{"formula": "amorphous Ta58Bi19Ti16Hf7 oxide", "xc": "r2SCAN+rVV10", "remark": "a learned potential made the glass", "electronic dielectric constant": 4.60, "static dielectric constant": 24.3}
{"formula": "AgBSe2", "sg": "#15", "xc": "r2SCAN + spin-orbit coupling", "undoped Seebeck coefficient (best conducting, 900 K) [μV/K]": 206, "undoped Seebeck coefficient (second, 900 K) [μV/K]": 64, "undoped Seebeck coefficient (third, 900 K) [μV/K]": -259}
{"formula": "C34H42N6NiS4", "sg": "#2", "case": "P = 2 GPa", "lab value": "C34H42N6NiS4 (P-1) at ambient pressure: volume 10.96 Å³/atom (296 K, diffraction)", "xc": "LDA", "remark": "doubtful: the cell isn't fully relaxed", "volume [Å³ per atom]": 8.2}
{"formula": "Ag2SnSbTe4", "sg": "P2/m", "xc": "r2SCAN+rVV10", "bulk modulus [GPa]": 59}